Simulation summary

Pb3CGe2 (P-4m2, No. 115) | MACE-MPA-0 (machine-learned potential) (remark: without LO-TO splitting) | top optical phonon 355 cm⁻¹
CaAg(SeO4)2 (C2/m, No. 12) | r2SCAN (remark: without LO-TO splitting) | top optical phonon 936 cm⁻¹
Ba2DyBiO6 (Fm-3m, No. 225) | r2SCAN (remark: has imaginary modes; without LO-TO splitting) | top optical phonon 723 cm⁻¹
BaPTe3 (P2_1/c, No. 14) | r²SCAN+rVV10 (remark: without LO-TO splitting) | top optical phonon 400 cm⁻¹
Cu2GaAlTe4 (I-4) | PET-OMAD-S+D3(BJ) (machine-learned potential) (remark: without LO-TO splitting) | top optical phonon 315 cm⁻¹
BaCoOS (Cmcm, No. 63) | r2SCAN (remark: without LO-TO splitting) | top optical phonon 619 cm⁻¹
silicon carbide (SiC) (Imm2, No. 44), at p = 10 GPa | r2SCAN (remark: without LO-TO splitting) | top optical phonon 948 cm⁻¹ [measured: SiC (3C (zinc blende), F-43m) at ambient pressure: highest zone-centre phonon 797.5 cm⁻¹ (292 K, FTIR reflectance)]
V5Co (Cmmm) | PET-OMat-S (machine-learned potential) (remark: without LO-TO splitting) | top optical phonon 306 cm⁻¹
WRu3Al2 (P4/mmm, No. 123) | optB88-vdW (remark: without LO-TO splitting) | top optical phonon 347 cm⁻¹
CaZnO2 (Pmmn, No. 59) | PBEsol (remark: without LO-TO splitting) | top optical phonon 502 cm⁻¹
Heusler NbCo2Al (Fm-3m), -0.8% biaxial strain in the (001) plane | HSE06 (remark: without LO-TO splitting) | top optical phonon 323 cm⁻¹
MgCu2SiTe4 (I-42m) | HSE06 (remark: without LO-TO splitting) | top optical phonon 370 cm⁻¹